Co-Au-Ag-In compound CoAu2AgIn (P3m1)
functional: PBEsol+DMFT
largest lasting moment of a d shell in the paramagnet: 1.433 μB
largest instantaneous moment of a d shell: 1.771 μB
mass enhancement of the quasiparticles: 4.711

Tl2CuBr3Cl (Immm)
functional: HSE
sizes of the largest moments within atomic spheres (Cu): 0.59 μB

PbCdSTe (I-4m2)
functional: SevenNet-l3i5 (machine-learned potential)
formation energy: -0.37 eV/atom

Ag3As (I4/mmm)
functional: r²SCAN
interband ε2 (3 eV): 9.1
interband ε2 (5 eV): 7.0

Pt-Ga compound Pt3Ga (P4/mbm), (101) facet
functional: r²SCAN
work function: 5.17 eV

VMoC (vanadium molybdenum carbide) (P3m1)
functional: r²SCAN
reflectance (450 nm): 56 %
reflectance (550 nm): 54 %
reflectance (633 nm): 53 %
reflectance (650 nm): 54 %

ordered NaMg0.5Zn0.5As (P-4m2)
functional: LMBJ
electron effective mass: 0.18 m_e

Th4N2Sb2SO (C222)
functional: LAK
formation energy: -1.98 eV/atom

RbCrO3Cl (P21/c), (10-1) surface, ending in Cl over half a plane of O, Cr (out of CrO), Rb (out of RbO), O (out of RbO), O (out of CrO), Cl, half a plane of O and CrO, from the bulk band edges
functional: r²SCAN
surface ionization energy: 8.08 eV

Y5Si3 (yttrium silicide) (P63/mcm), (0001) facet
functional: r²SCAN
surface energy: 1.21 J/m2

AlB2-type manganese diboride (P6/mmm)
functional: r²SCAN
bulk modulus: 196 GPa
measured: bulk modulus 169.9 GPa (powder, X-ray diffraction in a diamond anvil cell)

Rh-Pt-Pd compound RhPt3Pd3 (R-3), neutral rhodium vacancy (V(Rh)), 28-atom cell, chemical potentials of the pure elements
functional: r²SCAN
formation energy: 0.80 eV

caustic potash (P21/c), (100) facet, H termination above O
functional: r²SCAN
surface energy: 0.13 J/m2

SrYNiO4 (strontium yttrium nickel oxide) (I4mm)
functional: r²SCAN+U
field gradient Vzz (Ni): 1.01 ×10²¹ V/m²
field gradient's asymmetry (Ni): 0.00
quadrupole coupling size (Ni): 3.97 MHz
highest NQR line (Ni): 1.98 MHz

YbCN3H3 (P63/m)
functional: r²SCAN
interband ε2 (0.5 eV): 1.5
interband ε2 (0.75 eV): 1.2
interband ε2 (1 eV): 1.3
interband ε2 (1.25 eV): 1.3
interband ε2 (1.5 eV): 2.6
interband ε2 (2 eV): 3.4

H0.37C0.35B0.28 glass (2.288 g/cc)
functional: r²SCAN
remark: a learned potential made the glass
static dielectric constant: 8.159